DFT results

Ge-II by GFN1-xTB (tight binding) -> cell volume per atom 19 Å^3/atom; vs lab value: Ge (Fd-3m): volume = 22.63 Å³/atom (298 K, diffraction)
GdGaGe in P-6m2 by PBEsol -> calculated energy gap 0.0 eV
hexagonal HfB2, under +1.5% shear between [1-100] and [11-20] by MACE-MPA-0 (machine-learned potential) -> E(ε) − E(0) 1.648 meV atom⁻¹, τ_shear 3.525 GPa
Mn2PdO4 in P21/c by r²SCAN+rVV10 -> ρ_calc 6.38 g/cc, energy above the lowest-energy combination of other phases 155 meV atom⁻¹, E_coh 4.88 eV per atom